BaC2 (barium carbide) in No. 15, (0 1 0) face, film 7.1 angstroms in thickness / DFT (PBEsol) (remark: doubtful: the cells may differ in a second way, such as a distortion that only some of them made, so their differences needn't come from the stated change) / surface IP: 3.89 eV
Ba1 Ge2 P2 in No. 105, (0 0 1) face, terminated by half a layer of Ba, with 2 Ge beneath, from the bulk band edges / r2SCAN meta-GGA / surface IP: 3.97 eV
H1 K1 Sn1 in No. 11, (0 1 0) face, film 6.9 angstroms in thickness / HLE16 / surface IP: 3.18 eV
trirutile nickel tantalate, (0 0 1) face, terminated by half a layer of NiO2, with TaO2 beneath, from the bulk band edges / r2SCAN+U / surface IP: 6.60 eV
BaZn2P2 in P-3m1, (01-11) surface / r2SCAN meta-GGA / surface IP: 3.50 eV; vs measured: BaZn2P2 (I4/mmm): surface ionisation energy = 4.9 eV (powder, photoelectron yield spectroscopy)
Ga1 P3 Sr3 in No. 64, (0 0 1) face / r2SCAN+rVV10 / surface IP: 3.46 eV
Ga2 O6 Sr3 in No. 139, (1 0 3) face, terminated by 2 O, with Ga and Sr beneath, from the bulk band edges / HSE06 hybrid DFT / surface IP: 5.53 eV
Ag2 Ge1 S4 Sr1 in No. 23, (0 1 0) face / r2SCAN meta-GGA / surface IP: 5.54 eV